DFT results

We ran a dielectric-dependent hybrid with spin–orbit coupling on the SrZrO3–CaHfO3 heterointerface, (001) orientation, at the in-plane lattice constant of CaHfO3 and found that its valence band offset (SrZrO3 relative to CaHfO3) is -0.117 eV, its calculated bandgap of SrZrO3 is 5.896 eV and its calculated bandgap of CaHfO3 is 6.698 eV. When O vacancy in orthorhombic LaYO3 in Pnma (site 8d at 0.19 0.57 0.69, in the growth that favours it most) is calculated with r2SCAN with HSE06 band edges (remark: further charges may be stable), the formation energy E_f of the defect with charge +2 for a Fermi level at the top of the valence band is -6.83 eV, the formation energy E_f of the defect with charge +1 for a Fermi level at the top of the valence band is -3.56 eV, the formation energy E_f of the defect with charge 0 for a Fermi level at the top of the valence band is 0.72 eV and the formation energy E_f of the defect with charge -1 for a Fermi level at the top of the valence band is 6.03 eV. We ran PET-MAD-S 1.6+D3(BJ) (machine-learned potential) on BSe (boron monoselenide) in No. 166 and found that its lowest optical phonon frequency at Γ (imaginary shown as negative) is 130.3 1/cm, its direction-averaged lattice contribution to the thermal conductivity at 300 K is 65.97 W/m·K, its κL perpendicular to c at 300 K is 97.14 W/m·K, its κL,c(300 K) is 3.628 W/m·K and its isotopically pure lattice thermal conductivity κ_pure at 300 K, averaged over x, y and z is 138.6 W/m·K. We ran DFT-PBEsol on Mg3ZnS3Te in Pm and found that its B0 is 54 GPa. We ran DFT-r2SCAN on EuHO5S in No. 14 and found that its V/N is 11.2 Å³ per atom. Experimentally, EuHO5S (P21/c) has a volume of 11.01 Å³/atom (90 K, diffraction). When Cr2S3 (chromium(III) sulfide) in No. 11 (calculated at 600 K) is calculated with DFT-r2SCAN, the median speed of heat-carrying phonons along the lowest-κ direction is 2.1 km/s and the median lifetime of heat-carrying phonons along the direction of lowest thermal conductivity is 13 ps. We ran r2SCAN+rVV10 on the (10-10) surface of Nb2RuCo3 in P63/mmc (12.4 Å film) and found that its mean density of states in a window of roughly ±0.2 eV centred on EF is 1.059 states/eV per atom, its spin polarization near the Fermi level is -16.28 % and its maximum atom-resolved spin moment is 1.808 μB. We ran r2SCAN with HSE06 band edges on a Hf antisite on the In site in CuInHfS4 (copper indium hafnium sulfide) in No. 74 (defect formation energy minimized over growth conditions) (remark: further charges may be stable) and found that its formation energy E_f of the defect with charge +1 for a Fermi level at the top of the valence band is -1.28 eV and its formation energy E_f of the defect with charge 0 for a Fermi level at the top of the valence band is 0.01 eV. We ran DFT-PBEsol on GeInSb in No. 186 and found that its lowest optical phonon frequency at Γ (imaginary shown as negative) is 49.10 1/cm. We ran LDA (VWN) on LuSc4 in I4/mmm and found that its calculated bandgap energy is 0.00 eV. We ran DFT-r2SCAN on PbTiSbO6 in P-31c and found that its N(EF) including spin-orbit coupling is 0.30 per eV per atom. When tungsten bronze-type CeK2O15Ta5 is calculated with r2SCAN+U, the B0 is 182 GPa.